With vdW-DF-C09, we obtain for rhombohedral Pb2GeSn [R-3m] a volume of 36 Å³ per atom.
As measured, Au2Nb (P6/mmm) at ambient pressure has a volume of 16.89 Å³/atom (diffraction). With MS-PBEl, we obtain for hexagonal Au2Nb [P6/mmm] (at 4 gigapascals) a volume of 17 Å³ per atom.
Calculations on kesterite ZnCu2SiTe4 with HSE06 yield a volume of 27 Å³ per atom.
With r2SCAN, we obtain for Sc3Ni [Cmcm] (-3% biaxial strain in the (001) plane) a volume of 20 Å³ per atom.
Calculations on Cu4P3Se4 [P-1] with r2SCAN yield a volume of 20 Å³ per atom.
With r²SCAN+rVV10, we obtain for PtSi2As4 [P21/c] a volume of 20 Å³ per atom.
With r2SCAN, we obtain for tetragonal Ga6ZnHf [P4/mmm] a volume of 17 Å³ per atom.
With CHGNet 0.3.0 (machine-learned potential), we obtain for triclinic Pd2Si5GeP4 [P1] a volume of 18 Å³ per atom.
When AgCaP (P-62m) is measured, the volume is 19.93 Å³/atom (diffraction). Calculations on hexagonal AgCaP [P63/mmc] with r2SCAN yield a volume of 21 Å³ per atom.
Calculations on Cu7Ag [Fm-3m] with GFN1-xTB (tight binding) yield a volume of 15 Å³ per atom.
Calculations on monoclinic Os2O2BrCl3 [C2] with r²SCAN+D3(BJ) yield a volume of 19 Å³ per atom.
With LDA, we obtain for orthorhombic Ge3Si2C3 [Fmm2] a volume of 13 Å³ per atom.
With r2SCAN, we obtain for tetragonal CuNi2Ti [I4/mmm] a volume of 12 Å³ per atom.
In experiments on GeP3 (R-3m), the volume is 17.81 Å³/atom (diffraction). With r2SCAN, we obtain for rhombohedral GeP3 [R-3m] a volume of 18 Å³ per atom.
Calculations on orthorhombic AgCa3O4 [Cmmm] with r2SCAN yield a volume of 14 Å³ per atom.
Calculations on TaAu5 [P4/mmm] with EAM (force field) (remark: doubtful: it relaxed to a cell whose proportions differ from the given one's by over 8%) yield a volume of 17 Å³ per atom.